{"formula": "PmPo", "sg": "Fm-3m, #225", "xc": "r2SCAN+rVV10", "G [GPa]": 18.0, "elastic modulus [GPa]": 49.0, "Poisson's ratio": 0.36, "crystallographic density D_x [g/cm³]": 8.82, "inverse volume compressibility [GPa]": 58.9, "universal anisotropy index A^U": 22}
{"formula": "RhCuAg", "sg": "P4/nmm, #129", "xc": "r2SCAN meta-GGA", "G [GPa]": 60.4, "elastic modulus [GPa]": 161, "Poisson's ratio": 0.33, "crystallographic density D_x [g/cm³]": 10.7, "inverse volume compressibility [GPa]": 158, "universal anisotropy index A^U": 0.59}
{"formula": "CuGeAsTe", "sg": "R3m, #160", "xc": "r2SCAN+rVV10", "G [GPa]": 21, "elastic modulus [GPa]": 57}
{"formula": "distrontium stannate (Sr2SnO4)", "sg": "P42/ncm, #138", "xc": "r2SCAN meta-GGA", "G [GPa]": 56.8, "elastic modulus [GPa]": 148, "Poisson's ratio": 0.30, "crystallographic density D_x [g/cm³]": 5.71, "inverse volume compressibility [GPa]": 122, "universal anisotropy index A^U": 0.35, "experiment": "Sr2SnO4 (I4/mmm): bulk modulus = 122 GPa (powder, synchrotron XRD in a diamond anvil cell)"}